| Compound | Symmetry | Functional | Remark | Result | experiment |
|---|---|---|---|---|---|
| hexagonal Fe4BP | P-6 | r2SCAN meta-GGA | - | maximum local magnetic moment 2.47 μ_B; saturation magnetisation μ_0M_s 1.64 T; magnitude of the spin polarisation P at the Fermi energy 59 %; energy by which FM order is favored over the best competing order 71 meV per magnetic atom | - |
| cubic Pu3PbB | Pm-3m | r2SCAN meta-GGA | - | maximum local magnetic moment 4.48 μ_B; saturation magnetisation μ_0M_s 1.47 T; magnitude of the spin polarisation P at the Fermi energy 62 %; energy by which FM order is favored over the best competing order 15 meV per magnetic atom | - |
| LiTiF4 | I41md | r2SCAN+U | - | maximum local magnetic moment 0.71 μ_B; saturation magnetisation μ_0M_s 0.17 T; energy by which FM order is favored over the best competing order 2 meV per magnetic atom | - |
| TlReOCl5 | Ama2 | r2SCAN+rVV10 | - | maximum local magnetic moment 0.30 μ_B; saturation magnetisation μ_0M_s 0.00 T; energy by which FM order is favored over the best competing order -7.9 meV per magnetic atom | - |
| Na3MnO4 | Pmn21 | r2SCAN meta-GGA | the magnetic order is undecided | maximum local magnetic moment 1.47 μ_B; saturation magnetisation μ_0M_s 0.20 T; energy by which FM order is favored over the best competing order 0.0 meV per magnetic atom | - |
| rhombohedral TlEuCl3 | R-3c | r2SCAN+rVV10 | - | maximum local magnetic moment 6.83 μ_B; saturation magnetisation μ_0M_s 0.52 T; energy by which FM order is favored over the best competing order 1 meV per magnetic atom | - |
| SrCoO3 | Cmcm | r2SCAN+U | - | maximum local magnetic moment 2.93 μ_B; saturation magnetisation μ_0M_s 0.00 T; energy by which FM order is favored over the best competing order -191.6 meV per magnetic atom | SrCoO3 (Pm-3m): net moment 0.5 μB/atom (on a bulk sample); SrCoO3 (cubic perovskite, Pm-3m): ordered moment 2.5 μB (single crystal, for Co, high-pressure synthesis) |
| tetragonal NaMn2CuP2 | I4mm | r2SCAN meta-GGA | - | maximum local magnetic moment 3.72 μ_B; saturation magnetisation μ_0M_s 0.00 T; energy by which FM order is favored over the best competing order -513 meV per magnetic atom | - |
| cubic RuHg3 | Pm-3m | r2SCAN meta-GGA | the magnetic order is undecided | maximum local magnetic moment 0.39 μ_B; saturation magnetisation μ_0M_s 0.00 T; magnitude of the spin polarisation P at the Fermi energy 0.0 %; energy by which FM order is favored over the best competing order 0.0 meV per magnetic atom | - |
| hexagonal WMoBr6 | P-62m | r2SCAN+U+rVV10 | - | maximum local magnetic moment 2.24 μ_B; saturation magnetisation μ_0M_s 0.00 T | - |
| triclinic K2V4O9 | P-1 | r2SCAN+U | - | maximum local magnetic moment 0.68 μ_B; saturation magnetisation μ_0M_s 0.00 T; energy by which FM order is favored over the best competing order -13 meV per magnetic atom | - |
| La2MnAlO6 | P21/c | r2SCAN+U | the magnetic order is undecided | maximum local magnetic moment 3.33 μ_B; saturation magnetisation μ_0M_s 0.40 T; energy by which FM order is favored over the best competing order 0.0 meV per magnetic atom | - |
| cubic Tc3Sb7 | Im-3m | r2SCAN meta-GGA | the magnetic order is undecided | maximum local magnetic moment 0.18 μ_B; saturation magnetisation μ_0M_s 0.03 T; magnitude of the spin polarisation P at the Fermi energy 44 %; energy by which FM order is favored over the best competing order 3 meV per magnetic atom | - |
| BeCr12GeO21 | P-1 | r2SCAN+U | - | maximum local magnetic moment 2.42 μ_B | - |
| rhombohedral Ba5CoMn3O11 | R3m | r2SCAN meta-GGA | the magnetic order is undecided | maximum local magnetic moment 3.38 μ_B; saturation magnetisation μ_0M_s 0.00 T; energy by which FM order is favored over the best competing order 0.0 meV per magnetic atom | - |
| hexagonal Lu3Co11B4 | P6/mmm | r2SCAN meta-GGA | the magnetic order is undecided | maximum local magnetic moment 1.95 μ_B; saturation magnetisation μ_0M_s 0.60 T; magnitude of the spin polarisation P at the Fermi energy 55 %; energy by which FM order is favored over the best competing order 2 meV per magnetic atom | - |
| VCoAl5 | P4/mmm | r2SCAN meta-GGA | - | maximum local magnetic moment 1.78 μ_B; saturation magnetisation μ_0M_s 0.21 T; magnitude of the spin polarisation P at the Fermi energy 25 %; energy by which FM order is favored over the best competing order 3 meV per magnetic atom | - |
| rhombohedral FeMoF6 | R-3 | r2SCAN+U | - | maximum local magnetic moment 4.07 μ_B; saturation magnetisation μ_0M_s 0.22 T; energy by which FM order is favored over the best competing order -87 meV per magnetic atom | - |
| orthorhombic PdMoF7 | Imma | r2SCAN+U | - | maximum local magnetic moment 1.34 μ_B; saturation magnetisation μ_0M_s 0.08 T; energy by which FM order is favored over the best competing order -16 meV per magnetic atom | - |
| tetragonal Fe2NiPt | P4/mmm | r2SCAN meta-GGA | - | maximum local magnetic moment 3.13 μ_B; saturation magnetisation μ_0M_s 1.64 T; magnitude of the spin polarisation P at the Fermi energy 51 %; energy by which FM order is favored over the best competing order 102 meV per magnetic atom | Fe2NiPt (L1_0, P4/mmm): saturation magnetisation 1.66 T (film on MgO, nominal 25 at.% Ni, SQUID magnetometry) |
| orthorhombic Ni3OsIr2Pt2 | Pmm2 | r2SCAN meta-GGA | - | maximum local magnetic moment 0.77 μ_B; saturation magnetisation μ_0M_s 0.29 T; magnitude of the spin polarisation P at the Fermi energy 12 %; energy by which FM order is favored over the best competing order 9 meV per magnetic atom | - |
| trigonal Sc2CoCuSn2 | P3m1 | r2SCAN meta-GGA | - | maximum local magnetic moment 1.53 μ_B; saturation magnetisation μ_0M_s 0.00 T; magnitude of the spin polarisation P at the Fermi energy 0.0 %; energy by which FM order is favored over the best competing order -77 meV per magnetic atom | - |
| monoclinic NiFeF5 | C2/m | r2SCAN meta-GGA | - | maximum local magnetic moment 3.95 μ_B; saturation magnetisation μ_0M_s 0.00 T; energy by which FM order is favored over the best competing order -71 meV per magnetic atom | - |
| CeMnO3 | Pnma | r2SCAN+U | - | maximum local magnetic moment 3.81 μ_B; saturation magnetisation μ_0M_s 0.95 T; magnitude of the spin polarisation P at the Fermi energy 100 %; energy by which FM order is favored over the best competing order 23.3 meV per magnetic atom | - |